We ran LDA on ordered ZrSe$_{0.25}$Te$_{1.75}$ (P3m1) and found that its V/N is 28.3 Å3/atom. When tetragonal Au₃Mn₄Y (P4/mmm) is calculated with r2SCAN, the V/N is 17.5 Å3/atom. When LiOH·H$_2$O (Pmn2$_1$) is calculated with optB86b-vdW, the V/N is 7.3 Å3/atom. As measured, LiH3O2 (C2/m) has a volume of 7.59 Å³/atom (diffraction). When Rb2CaSnPo4 (P2/m) is calculated with r²SCAN+rVV10, the V/N is 39.5 Å3/atom.